r2SCAN+rVV10 shifted to the HSE06 gap gives CsRbYb2Bi2 [P4mm] a theoretical onset above band gap of 0.13 eV, an onset of direct absorption at 10 per μm of 1.77 eV, a direct absorption at 589 nm of 15 per μm and an efficiency of an ideal solar cell 0.5 μm thick by direct absorption of 29.2 %.
r2SCAN+U+rVV10 gives MoI3 [P63/mcm] (at a temperature of 300 K) a median speed (heat carriers along the worst direction) of 0.80 km/s and a median lifetime (heat carriers along the worst direction) of 16 ps.
HSE06 predicts that Ba2HfNbSe6 [P4/mmm] (remark: doubtful: it includes the strain energy of another functional's geometry) has a formation energy of -1.6 eV/atom.
MACE-MPA-0 (machine-learned potential) predicts that ScCoBC [Pmc21] has a formation energy of -0.4 eV/atom.
r2SCAN predicts that Zr2MnFe [Fm-3m] has a theoretical band gap of 0.0 eV.
r2SCAN+U predicts that PbCdNiF6 [P-31c] has a Neel temperature of 1.4 K, a mean field temperature of 1.9 K, a Curie Weiss temperature of -2.4 K, a magnon bandwidth of 0.63 meV, a fastest magnon speed of 0.40 km/s and a slowest magnon speed of 0.29 km/s.
r2SCAN+rVV10 with HSE06 band edges gives F substituting for Te in Cd3ZnTe4 [P-43m] a zero phonon line (electron capture at charge 0) of 1.03 eV, a mean phonon energy (electron capture at charge 0) of 15 meV and a classical barrier to nonradiative capture (electron capture at charge 0) of 0.05 eV.
r2SCAN predicts that a V3S4(2 0 -1) slab [C2/m] (outermost layer S, subsurface VS) has an outer atoms move out from slab middle (S) of 0.02 Å.
PBEsol gives Au4In3Sb [P2/c] (remark: doubtful: it relaxed to a cell whose proportions differ from the given one's by over 8%) a density of states within about 0.4 eV of the Fermi level of 0.355 states/eV per atom and an energy relative to the I4/mmm order of -43.19 meV/atom.
HSE06 gives Rb2Li3GaO4 [Ibam] a theoretical least direct gap of 5.45 eV and a theoretical band gap with spin-orbit coupling of 5.32 eV.
r2SCAN predicts that ferberite (FeWO4) (biaxially strained by +1.5% in the (001) plane) has a volume of 11 Å³/atom. In the lab, unstrained FeWO4 (P2/c) shows a volume of 11.25 Å³/atom (diffraction).
r2SCAN predicts that Mg2HfZr [P4mm] has a colour CIELAB (L*) of 83, a colour CIELAB (a*) of 0.00, a colour CIELAB (b*) of 1 and a colour CIELAB (C*) of 1.
r2SCAN+U gives natrochalcite-type NaNi2H3S2O10 an electron effective mass of 14.00 m_e.
r2SCAN+rVV10 predicts that LaIBr [Cmcm] has a theoretical band gap with spin-orbit coupling of 0.00 eV.
HSE06 predicts that SrGa2Sb2 [R-3m] has a theoretical band gap of 0.0 eV.
r2SCAN gives Ho3GaO6 [Cmc21] a rms displacement along one axis at 0 K (Ho) of 0.029 Å, a rms displacement along one axis at 0 K (Ga) of 0.036 Å and a rms displacement along one axis at 0 K (O) of 0.053 Å.